Simulation summary

- PbAl$_5$Ba$_5$ (P$\bar{6}$m2): r²SCAN (remark: without LO-TO splitting) ω$_{max}$(Γ) 309 cm^-1
- Rb$_2$SeCl$_4$IBr (I4mm), +2.25% shear strain between [100] and [001]: r²SCAN (remark: without LO-TO splitting) ω$_{max}$(Γ) 265 cm^-1
- Fe$_4$TiMg (F$\bar{4}$3m): SevenNet-0 (machine-learned potential) (remark: without LO-TO splitting) ω$_{max}$(Γ) 371 cm^-1
- Ca2HgSSe2 (Cmc21): r²SCAN (remark: without LO-TO splitting) ω$_{max}$(Γ) 283 cm^-1
- pseudobrookite-type TiAl$_2$O$_5$, +1.5% biaxial strain in the (100) plane: r²SCAN (remark: without LO-TO splitting) ω$_{max}$(Γ) 871 cm^-1
- Ga$_5$Ba (P6/mmm): MACE-MPA-0 (machine-learned potential) (remark: without LO-TO splitting) ω$_{max}$(Γ) 145 cm^-1
- Ni$_8$RhTa$_2$ (C2/m): GGA-PBEsol (remark: without LO-TO splitting) ω$_{max}$(Γ) 270 cm^-1
- CaSnO3 (R3c): rigid-ion Morse (force field) (remark: without LO-TO splitting) ω$_{max}$(Γ) 842 cm^-1
- InAlPAs (R3m), +0.5% biaxial strain in the (0001) plane: r²SCAN (remark: without LO-TO splitting) ω$_{max}$(Γ) 418 cm^-1
- Ge2OF2 (P42/nmc): SevenNet-l3i5 (machine-learned potential) (remark: doubtful: it relaxed to a cell whose proportions differ from the given one's by over 8%; without LO-TO splitting) ω$_{max}$(Γ) 684 cm^-1
- Nb$_6$CN$_2$ (P$\bar{3}$1m): GGA-PBEsol (remark: without LO-TO splitting) ω$_{max}$(Γ) 662 cm^-1
- wurtzite CdS, -1.5% uniaxial strain along [1-100]: PET-OMAD-S (machine-learned potential) (remark: without LO-TO splitting) ω$_{max}$(Γ) 296 cm^-1 [experimental value: CdS (F-43m): highest zone-centre phonon 246 cm⁻¹ (film, 4.1 nm, 100 K, in situ resonant Raman)]
- ZnSbAs (P3m1): GGA-PBEsol (remark: without LO-TO splitting) ω$_{max}$(Γ) 153 cm^-1
- InCu$_5$ (C2/m): PET-MAD-S 1.6 (machine-learned potential) (remark: without LO-TO splitting) ω$_{max}$(Γ) 233 cm^-1
- CdZn2SeTe2 (P2), +1.2% uniaxial strain along [010]: Stillinger-Weber (force field) (remark: doubtful: it relaxed to a cell whose proportions differ from the given one's by over 8%; without LO-TO splitting) ω$_{max}$(Γ) 267 cm^-1
- Ga$_6$N$_2$P$_2$SbAs (P1), on the lattice of Al6N2P2SbAs: PET-MAD-S 1.6 (machine-learned potential) (remark: without LO-TO splitting) ω$_{max}$(Γ) 596 cm^-1
- La2SbAs (R-3m): PET-OMAD-S (machine-learned potential) (remark: without LO-TO splitting) ω$_{max}$(Γ) 172 cm^-1
- ZnCd$_4$STe$_4$ (R3m), -1.5% biaxial strain in the (11-20) plane, other dimensions held: PET-MAD-S 1.6 (machine-learned potential) (remark: without LO-TO splitting) ω$_{max}$(Γ) 278 cm^-1
- SbNO (Cc): GGA-PBEsol (remark: without LO-TO splitting) ω$_{max}$(Γ) 846 cm^-1
- Rh$_2$MoMg (P4/mmm): PET-OMat-S (machine-learned potential) (remark: without LO-TO splitting) ω$_{max}$(Γ) 291 cm^-1
- SnScTe (P4/nmm), at 4 GPa: GGA-PBEsol (remark: without LO-TO splitting) ω$_{max}$(Γ) 221 cm^-1
- CuInHf2O6 (R3): MACE-MPA-0 (machine-learned potential) (remark: without LO-TO splitting) ω$_{max}$(Γ) 615 cm^-1
- MnLiK$_2$O$_4$ (C2/m): r2SCAN+U (remark: without LO-TO splitting) ω$_{max}$(Γ) 841 cm^-1
- SnI$_2$ (P3m1), +3.38% shear strain between [0001] and [1-100]: rVV10 (remark: without LO-TO splitting) ω$_{max}$(Γ) 143 cm^-1